First-principles data

HSE06 gives oxygen substituting for arsenic (O_As) in monoclinic ZnSiAsP (space group Cc) an E(+1/-1) - E_VBM of 1.42 eV and an E_CBM - E(+1/-1) of 0.39 eV. r2SCAN predicts that monoclinic NaPbTi₂O₆ (space group C2/c) has a plasma frequency ωp of 0.71 eV, a √⟨v_F²⟩ of 1.45 ×10⁵ m/s, a ρ0λ product of 152 ×10⁻¹⁶ Ω m², a smallest principal plasma frequency of 0.16 eV, a largest principal plasma frequency of 1.20 eV and a resistivity–mean free path product along the best axis of 54.8 ×10⁻¹⁶ Ω m². r2SCAN gives cubic IrSbTe (space group P2₁3) (at 600 K) a Λ_median of heat-carrying phonons of 36 nm, a median group velocity of heat-carrying phonons of 2.4 km/s and a τ_median of heat-conducting phonons of 16 ps. r2SCAN gives monoclinic ordered Na₀.₅Li₀.₅ZnF₃ (space group C2/c) a distance to the convex hull of 84 meV atom⁻¹, an energy of cohesion of 3.80 eV/atom and a density ρ of 3.35 g/cm^3. r2SCAN gives tetragonal SrMg₂Ni₂ (space group I4/mmm) a nearest-neighbour spacing d(Ni–Ni) of 2.29 Å, a shortest Mg–Ni distance of 2.69 Å and a shortest Sr–Ni distance of 3.23 Å. r2SCAN gives tetragonal FePdPtCu (space group I4̄m2) a bulk modulus B0 of 201 GPa. r2SCAN+rVV10 predicts that rhombohedral ThTa₆Cl₁₈ (space group R3̄) has a distance to the convex hull of 0.0 meV atom⁻¹, an energy of cohesion of 4.97 eV/atom, a density ρ of 5.08 g/cm^3 and a spin-orbit-corrected formation energy per atom of -1.765 eV/atom. PET-OMAD-S (machine-learned potential) gives rhombohedral MgHf₂C (space group R3̄m) an E_f of -0.54 eV/atom. r2SCAN gives tetragonal Au₆InSn (space group P4/mmm) a L* (CIELAB colour) of 88, an a* of 3, a CIELAB b* of 10 and a chroma in the CIE L*a*b* colour space of 10. r2SCAN predicts that manganochromite (manganese chromite) (remark: the magnetic order is undecided) has a maximum on-site magnetic moment of 3.94 μ_B, a μ_0M_s of 0.31 T and an energy gain of the FM state over the most stable alternative spin configuration of -47 meV per magnetic atom. Experimentally, it has a saturation moment per atom of 0.171 μB (spinel, 4 K). r2SCAN gives orthorhombic VPd₄Pt₃ (space group Pmmn) a Fermi-level density of states of 1.00 per eV per atom. PBEsol gives tetragonal HoPo (holmium polonide) (space group I4/mmm) (+1% biaxial strain in the (001) plane) a cell volume per atom of 32.7 Å³ per atom. In the lab, unstrained HoPo (Fm-3m) shows a volume of 29.79 Å³/atom (diffraction). r2SCAN+rVV10 gives monoclinic Rb₃YAc₂Se₆ (space group C2/m) a mean net atomic charge of Rb from Bader analysis of 0.79 e, a mean net atomic charge of Y from Bader analysis of 1.99 e, a mean net atomic charge of Ac from Bader analysis of 2.00 e and a mean net atomic charge of Se from Bader analysis of -1.39 e. r2SCAN predicts that tetragonal Cs₂CoCl₅F (space group I4mm) has a maximum site-projected spin moment of 0.867 μ_B. r2SCANh predicts that monoclinic Na₂ZnSiO₄ (sodium zinc orthosilicate) (space group Pc) has an electronic dielectric constant of 2.56, a wavenumber of the lowest optical phonon at the Γ point of 101 cm^-1 and a wavenumber of the highest vibrational mode at the Brillouin zone center with TO–LO splitting of 1002 cm^-1. r2SCAN gives orthorhombic ordered Sr₁.₅Ca₀.₅SO (space group Cmmm) a harmonic mean of the directional hole effective masses of 0.906 m_0 and a highest Gamma-point phonon wavenumber of the calculated cell of 336.9 cm^-1. r2SCAN+rVV10 predicts that monoclinic ordered Sc₀.₄In₀.₄Ga₀.₂N (space group C2/m) has a cell volume per atom of 11.4 Å³ per atom. r2SCAN+U+rVV10 predicts that MnBrF (space group P21/m) has a mdh* of 6.2 m_0, a 300 K effective density of valence-band states NV of 3.9e+20 per cm³ and an energy separation to the next valence band of the same spin of 0.00 eV. r2SCAN gives Sn3O4 (space group Pbam) (at 600 K) a lattice thermal conductivity along the a axis within a single 100 nm grain of 1.0 W/(m·K), a lattice thermal conductivity along the b axis within a single 100 nm grain of 1.8 W/(m·K) and a lattice thermal conductivity along the c axis within a single 100 nm grain of 4.6 W/(m·K). PBEsol predicts that silicon substituting for aluminum (Si_Al) (11-fold site) in monoclinic CrPt₂Al₄ (space group C2/m) (1 in 24) (remark: doubtful) has a total spin moment per cell of 0.168 μ_B. r2SCAN+rVV10 gives Fm-3m HoTe(100) on P3121 B2O3(01-11) a shortest interfacial contact distance of 2.31 Å and an interfacial dipole of 0.379 eV. r2SCAN gives a vacant germanium site neighboring tin substituting for germanium (Va_Ge–Sn_Ge) in zinc-blende Si₀.₅Ge₀.₅ (space group F4̄3m) (an ordered alloy) (remark: Sn_Ge–v_Ge(0) can rearrange into a lower defect) an E_rel (lowest found at r = 5.55 Å, q = 0, zero at the nearest pair) of 0.38 eV. r2SCAN gives orthorhombic Sn₂OClF (space group Cmme) a number of 5s electrons per tin atom in filled states of 1.8, an occupied Sn 5s band centre relative to the VBM of -4.13 eV, a number of 5p electrons per tin atom in filled states of 1.0, an occupied Sn 5p band centre relative to the VBM of -3.61 eV, a number of 2p electrons per oxygen atom in filled states of 5.0 and an occupied O 2p band centre relative to the VBM of -3.92 eV. r2SCAN predicts that A15 Nb₃Te has a C11 of 321 GPa, a C12 of 104 GPa and a C44 of 82.5 GPa.